DFT-PBEsol run on In4AsN3 in P-43m finished: bulk modulus B = 104 GPa
DFT-PBEsol run on BN in F-43m finished: bulk modulus B = 386 GPa; vs lab value: bulk modulus 400 GPa (zinc blende, Brillouin scattering)
PET-OMAD-S (machine-learned potential) run on cubic TiC, pressurized to 3 GPa finished: bulk modulus B = 291 GPa; vs lab value: TiC (Fm-3m): bulk modulus 247 GPa (initial value from lattice parameter compression, shock-based marker pressure scale, high-pressure X-ray diffraction)
DFT-PBE run on TaSiC2 in P63mc finished: bulk modulus B = 198 GPa
r2SCAN+rVV10 run on VNb4Rb5O15 in Pm finished: bulk modulus B = 57 GPa
DFT (LDA) run on CsRbH2 in P4/mmm finished: bulk modulus B = 13 GPa
DFT-r2SCAN run on ScZnSi in I-4m2, no spin finished: bulk modulus B = 98 GPa
DFT (LDA) run on Ba in Im-3m, at 1.5 GPa finished: bulk modulus B = 13 GPa; vs lab value: Ba (bcc, Im-3m) at ambient pressure: bulk modulus 10.3 GPa
DFT-r2SCAN run on RuFeP in Pnma, spin-unpolarized finished: bulk modulus B = 277 GPa
MACE-MPA-0 (machine-learned potential) run on InScN2 in R-3m finished: bulk modulus B = 158 GPa
r2SCAN+rVV10 run on TlTaCs2Po4 in I-42m finished: bulk modulus B = 15 GPa
DFT-PBEsol run on Hf3TiN4 in Pm-3m finished: bulk modulus B = 292 GPa
DFT-PBEsol run on GaSb finished: bulk modulus B = 52 GPa; vs lab value: bulk modulus 56.1 GPa (4-coordinated)
DFT-r2SCAN run on LiBF4 in I-4 finished: bulk modulus B = 5 GPa
PET-OMAD-S (machine-learned potential) run on SnGe4Si in I-4m2 finished: bulk modulus B = 61 GPa
PET-OMAD-S (machine-learned potential) run on Sn2GeSi3N8 in Pm finished: bulk modulus B = 135 GPa